{"formula": "monoclinic palladium diselenide", "xc": "r²SCAN", "ρ [g/cm^3]": 6.96, "signed distance to the hull of all other phases (positive above) [meV atom⁻¹]": -36, "E_coh per atom [eV per atom]": 3.37, "lab value": "PdSe2 (distorted pyrite-type orthorhombic, Pbca): density = 6.77 g/cm³"}
{"formula": "niobium", "sg": "P4_2/mnm, No. 136", "xc": "r²SCAN", "ρ [g/cm^3]": 8.34, "signed distance to the hull of all other phases (positive above) [meV atom⁻¹]": 79, "E_coh per atom [eV per atom]": 6.35, "DOS at E_F [per eV per atom]": 1.02, "lab value": "Nb (Im-3m): cohesive energy = 175.2 kcal/mol (298 K); Nb (cubic, Im-3m): density = 8.57 g/cm³ (298 K)"}
{"formula": "strontium bismuth oxide SrBi2O6", "sg": "P-31m, No. 162", "xc": "r2SCAN+rVV10", "ρ [g/cm^3]": 7.03, "signed distance to the hull of all other phases (positive above) [meV atom⁻¹]": 34, "E_coh per atom [eV per atom]": 4.23}
{"formula": "Y-Pt-Zn compound YPt2Zn", "sg": "P4/mmm, No. 123", "xc": "r²SCAN", "ρ [g/cm^3]": 12.92, "avg. NN distance r_NN [Å]": 2.881, "a-axis lattice constant [Å]": 4.229, "c-axis lattice parameter [Å]": 3.913, "average Zn-site bond length (12 nearest neighbors) [Å]": 2.917}
{"formula": "Ti3SnC2 MAX phase", "sg": "P63/mmc", "xc": "r²SCAN", "ρ [g/cm^3]": 5.97, "signed distance to the hull of all other phases (positive above) [meV atom⁻¹]": -16, "E_coh per atom [eV per atom]": 6.30, "DOS at E_F [per eV per atom]": 0.33, "lab value": "density = 5.95 g/cm³ (theoretical density from lattice parameters)"}
{"formula": "Zr-Au-In compound ZrAuIn", "sg": "P6_3/mmc, No. 194", "xc": "r²SCAN", "ρ [g/cm^3]": 10.90, "avg. NN distance r_NN [Å]": 2.872, "a-axis lattice constant [Å]": 4.819, "c-axis lattice parameter [Å]": 6.106, "minimum nearest-neighbour distance for Au [Å]": 2.782}
{"formula": "K6MnTe4", "sg": "P63mc", "xc": "r²SCAN", "ρ [g/cm^3]": 3.03, "signed distance to the hull of all other phases (positive above) [meV atom⁻¹]": -10, "E_coh per atom [eV per atom]": 2.76}
{"formula": "hexagonal Cr5Si3", "sg": "P6_3/mcm, No. 193", "xc": "r²SCAN", "ρ [g/cm^3]": 5.72, "signed distance to the hull of all other phases (positive above) [meV atom⁻¹]": -23, "E_coh per atom [eV per atom]": 4.15, "DOS at E_F [per eV per atom]": 0.52, "lab value": "density = 5.71 g/cm³ (hexagonal, stabilized by C, N or O)"}
{"formula": "thallium titanium oxide Tl2Ti2O7", "sg": "P2_1/c, No. 14", "xc": "r²SCAN", "ρ [g/cm^3]": 7.75, "signed distance to the hull of all other phases (positive above) [meV atom⁻¹]": 18, "E_coh per atom [eV per atom]": 5.20}
{"formula": "IrPdGeSi", "sg": "Cmmm, No. 65", "xc": "r²SCAN", "ρ [g/cm^3]": 11.23, "avg. NN distance r_NN [Å]": 2.557, "a-axis lattice constant [Å]": 5.918, "b-axis lattice constant [Å]": 13.89, "c-axis lattice parameter [Å]": 2.875, "average Pd-site bond length (13 nearest neighbors) [Å]": 2.797}
{"formula": "a-GeAsTe (atomic ratio Ge:As:Te = 29:12:59)", "xc": "r2SCAN+rVV10", "remark": "a learned potential made the glass", "mass density [g/cm^3]": 5.359, "E-modulus [GPa]": 22.504, "mean coordination number (MCN)": 2.717, "mean bond length [Å]": 2.643, "formation energy E_f [eV per atom]": 0.062}
{"formula": "TiWSSe3", "sg": "C2/m, No. 12", "xc": "r2SCAN+D3(BJ)", "ρ [g/cm^3]": 6.724, "avg. NN distance r_NN [Å]": 2.485, "a-axis lattice constant [Å]": 26.15, "b-axis lattice constant [Å]": 3.317, "c-axis lattice parameter [Å]": 5.838, "cell angle beta (conventional cell) [degrees]": 102.4}
{"formula": "Ir-In compound IrIn", "sg": "C2/m, No. 12", "xc": "r²SCAN", "ρ [g/cm^3]": 14.00, "signed distance to the hull of all other phases (positive above) [meV atom⁻¹]": 81, "E_coh per atom [eV per atom]": 4.89, "DOS at E_F [per eV per atom]": 0.49}
{"formula": "scandium hafnium nitride Sc2HfN", "sg": "C2/m, No. 12", "xc": "r²SCAN", "ρ [g/cm^3]": 6.75, "signed distance to the hull of all other phases (positive above) [meV atom⁻¹]": 16, "DOS at E_F [per eV per atom]": 0.47}
{"formula": "a-Hf–Mg–O–N (31.5 at.% Hf, 6 at.% Mg, 49.4 at.% O and 13.1 at.% N)", "xc": "r2SCAN+rVV10", "remark": "a learned potential made the glass", "mass density [g/cm^3]": 8.95}
{"formula": "sodium calcium silicide Na3CaSi8", "sg": "P-4m2, No. 115", "xc": "r²SCAN", "ρ [g/cm^3]": 2.33, "signed distance to the hull of all other phases (positive above) [meV atom⁻¹]": 151, "E_coh per atom [eV per atom]": 3.55, "DOS at E_F [per eV per atom]": 0.33}
{"formula": "amorphous Zr51Nb49", "xc": "r²SCAN", "remark": "a learned potential made the glass", "mass density [g/cm^3]": 7.335, "mean coordination number (MCN)": 12.614, "mean bond length [Å]": 3.109, "formation energy E_f [eV per atom]": 0.170}
{"formula": "Hg-Sn compound HgSn2", "sg": "P6/mmm, No. 191", "case": "spin-unpolarized", "xc": "r²SCAN", "ρ [g/cm^3]": 9.01, "E_coh per atom [eV per atom]": 2.22, "DOS at E_F [per eV per atom]": 0.46}
{"formula": "a-Ga–Si–W–O (17.3 at.% Ga, 9.8 at.% Si, 6.8 at.% W and 66 at.% O)", "xc": "r2SCAN+rVV10", "remark": "a learned potential made the glass", "mass density [g/cm^3]": 4.28}
{"formula": "sodium chromium oxide Na4CrO5", "sg": "I4, No. 79", "xc": "r2SCAN+U", "ρ [g/cm^3]": 3.13, "signed distance to the hull of all other phases (positive above) [meV atom⁻¹]": 40}
{"formula": "Zr-Al compound Zr2Al3", "sg": "Fdd2, No. 43", "xc": "r²SCAN", "ρ [g/cm^3]": 4.699, "avg. NN distance r_NN [Å]": 2.734, "a-axis lattice constant [Å]": 9.595, "b-axis lattice constant [Å]": 13.95, "c-axis lattice parameter [Å]": 5.565, "average Zr-site bond length (15 nearest neighbors) [Å]": 3.202, "lab value": "density = 4.7 g/cm³ (X-ray density), a = 9.601, b = 13.906, c = 5.574 Å (on the paper's own axes)"}
{"formula": "sulfur dioxide", "sg": "Aea2, No. 41", "xc": "r2SCAN+rVV10", "ρ [g/cm^3]": 2.10, "E_coh per atom [eV per atom]": 3.97, "lab value": "SO2 (phase not stated): density = 1.9 g/cm³"}
{"formula": "a-Sn–Ga–Zn–O (26.1 at.% Sn, 6.4 at.% Ga, 2.8 at.% Zn and 64.7 at.% O)", "xc": "r2SCAN+rVV10", "remark": "a learned potential made the glass", "mass density [g/cm^3]": 6.428, "E-modulus [GPa]": 133.559, "average coordination number of the cations": 5.611, "mean bond length [Å]": 2.041, "formation energy E_f [eV per atom]": -1.775}
{"formula": "barium iron tin oxide Ba24FeSn7O40", "sg": "C2, No. 5", "xc": "r2SCANh", "ρ [g/cm^3]": 5.89, "signed distance to the hull of all other phases (positive above) [meV atom⁻¹]": 83}